crystal & symmetry & case & theory & remark & result & lab value \\
\hline
Fm-3m LiBr(100) on Pbam Bi2Al4O9(010) & - & - & r2SCAN+rVV10 & - & interfacial work of separation 0.276 J/m2; closest atomic contact across the interface 1.91 Å; interfacial dipole 1.47 eV & - \\
CsTe & Pbam & - & LDA & - & ΔEf -1.03 eV per atom & - \\
monoclinic Rh₃Pd₂Pt₄ & C2/m, no. 12 & - & r2SCAN & - & rhodium 4d occupation number per atom 8.2; centre of gravity of the occupied Rh 4d states with respect to the Fermi energy -2.69 eV; palladium 4d occupation number per atom 9.2; centre of gravity of the occupied Pd 4d states with respect to the Fermi energy -3.09 eV; platinum 5d occupation number per atom 8.9; centre of gravity of the occupied Pt 5d states with respect to the Fermi energy -3.50 eV & - \\
orthorhombic InMoO₄ & Cmmm, no. 65 & at 300 K & r2SCAN+U & - & 100 × F_cubic/F_harmonic at classical thermal displacements 14; 100 × τ_4ph⁻¹/τ_total⁻¹ for heat-carrying modes 10; off-diagonal contribution to lattice thermal conductivity in percent 2 & - \\
tetragonal Ni₅GaSi & P4/mmm, no. 123 & - & r2SCAN & - & magnetic moment 0.04 Bohr magnetons per atom & - \\
high-temperature LaBO₃ & - & Mg_La defect & r2SCAN with HSE06 band edges & further charges may be stable & zero-phonon line energy E_ZPL for capture of an electron by the defect with charge 0 4.99 eV; relaxation energy for electron capture in charge state 0 1.58 eV; mean energy of the phonons coupled to electron capture by a center of charge 0 75 meV; classical CC-diagram barrier to nonradiative electron trapping by a defect of charge 0 1.84 eV; vertical emission energy for radiative electron capture by the 0 state 3.41 eV; free-to-bound emission linewidth at 300 K (electron capture in charge state 0) 0.85 eV & - \\
CuInS₂(101) grown on ZrSe₂(0001) & - & - & r2SCAN+rVV10 with HSE06 band edges & - & VBO (CuInS₂ relative to ZrSe₂) -0.10 eV; CBO (CuInS₂ relative to ZrSe₂) 0.25 eV & - \\
Ba4Sn3VO12 & I4/mmm & - & r2SCAN+U & - & V spin moment magnitude (with SOC) 0.82 μB; total spin moment (SOC included) 1.00 μB per formula unit & - \\
orthorhombic NaTaO₃ & Cmcm, no. 63 & - & HSE06 & - & theoretical band-gap energy 3.91 eV & NaTaO3 (perovskite): band gap 4.0 eV (undoped photocatalyst) \\
rocksalt YN & Fm3̄m, no. 225 & -1.5% biaxial strain in the (111) plane & revTPSS & - & cell volume per atom 14.3 Å³/atom & unstrained YN (Fm-3m): volume 14.50 Å³/atom (diffraction) \\
orthorhombic Ni₅Ru & Cmmm, no. 65 & - & r2SCAN & - & average Bader volume per Ni atom 10.7 Å³; average Bader volume per Ru atom 14.0 Å³ & - \\
monoclinic MgPTe₃ & C2/m, no. 12 & - & r2SCAN + SOC & The undoped crystal's own electrons and holes change the coefficient by 10 μV/K or more up to 10¹⁸ per cm³ at 900 K, and the second set's often at heavier doping and lower temperature too. Those values hang on the gap, and on giving electrons and holes the same relaxation time. r2SCAN usually makes a gap too narrow. HSE06 gives these bands a gap of 1.44 eV & intrinsic S at T = 600 K (DOS scattering model) -563 μV/K; intrinsic S at T = 900 K (DOS scattering model) -402 μV/K & - \\
V5Ru4Pt & P4/mmm & on the lattice of V5Ru4Co & BLYP & - & theoretical band-gap energy 0.00 eV & - \\
monoclinic K₂H₂Se & C2/c, no. 15 & on the lattice of K2H2Te & PBEsol+SOC & without LO-TO splitting & maximum zone-center phonon frequency (no LO-TO splitting) 4052 cm⁻¹ & - \\
Ti8CN7 & Fm-3m & - & r2SCAN & metallic, and in good metals electrons carry most of the heat & Wiedemann–Franz electronic thermal conductivity at 300 K 35 W m⁻¹ K⁻¹; B/G ratio 1.45; speed of sound (longitudinal) 10.3 km s⁻¹; transverse sound velocity 6.15 km s⁻¹; average acoustic velocity 6.80 km s⁻¹; Debye temperature θD 954 K; minimum lattice contribution to the thermal conductivity 2.8 W m⁻¹ K⁻¹ & - \\
orthorhombic ordered Ba₀.₅Sr₀.₅Si₂ & C222₁, no. 20 & - & r2SCAN & - & intraband plasma frequency 0.44 eV; rms Fermi velocity ⟨v_F²⟩^(1/2) 2.29 ×10⁵ m/s; ρλ 627 ×10⁻¹⁶ Ω m²; minimum plasma frequency 0.39 eV; ωp,max 0.48 eV; ρλ product along the best axis 556 ×10⁻¹⁶ Ω m² & - \\